DFT results

Formula & Space group & System & Theory & Remark & Highest Γ-point phonon frequency [cm^-1] & observed \\
\hline
Pt2Al3 & P-3m1 & - & PET-OMAD-S (machine-learned potential) & without LO-TO splitting & 345 & - \\
BaFe2P2 & I4/mmm & - & DFT (PBEsol) & without LO-TO splitting & 432 & - \\
MoTiN$_2$ & No. 187 & - & DFT (PBE) & without LO-TO splitting & 583 & - \\
ZnPbSe$_2$ & No. 115 & at the lattice parameters of CdZnSe$_2$ & PET-MAD-S 1.6 (machine-learned potential) & without LO-TO splitting & 255 & - \\
M'-type yttrium tantalate & - & - & DFT (PBEsol) & without LO-TO splitting & 803 & highest zone-centre phonon 818 cm⁻¹ (M' (modified monoclinic), powder, Raman-active modes only, Raman spectroscopy) \\
2H-LiNbS2 & P63/mmc & -1% uniaxial strain along [0001] & DFT (PBEsol) & without LO-TO splitting & 477 & - \\
RuNb$_2$C & No. 194 & - & MACE-MPA-0 (machine-learned potential) & without LO-TO splitting & 541 & - \\
perovskite KMgF3 & Pm-3m & - & vdW-DF-cx & without LO-TO splitting & 446 & highest zone-centre phonon 456.7 cm⁻¹ (single crystal, infrared reflectivity at room temperature) \\
VZrC$_2$ & No. 160 & - & DFT (PBEsol) & without LO-TO splitting & 718 & - \\
cadmium telluride & - & +1% (001) biaxial strain & DFT (PBEsol) & without LO-TO splitting & 141 & unstrained CdTe (F-43m): highest zone-centre phonon 141 cm⁻¹ (Raman scattering) \\
GaBAsSb & No. 160 & (0001) biaxial strain, ε$_∥$ = +2.4%, ε$_⊥$ = 0 & DFT (PBEsol) & without LO-TO splitting & 594 & - \\
Cu2AgSn & P-6m2 & - & PET-OMat-S (machine-learned potential) & without LO-TO splitting & 229 & - \\
ordered In$_{0.25}$Ga$_{0.5}$Al$_{0.25}$P & No. 121 & - & DFT (PBEsol) & without LO-TO splitting & 445 & - \\
WTiN & No. 156 & - & PET-MAD-S 1.6 (machine-learned potential) & without LO-TO splitting & 565 & - \\
alpha-hafnium & - & - & DFT (PBEsol) & without LO-TO splitting & 105 & - \\
rutile SnO2 & P42/mnm & -1.2% biaxial strain in the (110) plane & DFT (PBE) & without LO-TO splitting & 732 & unstrained SnO2 (rutile, P42/mnm): highest zone-centre phonon 776 cm⁻¹ (single crystal, B2g, Raman) \\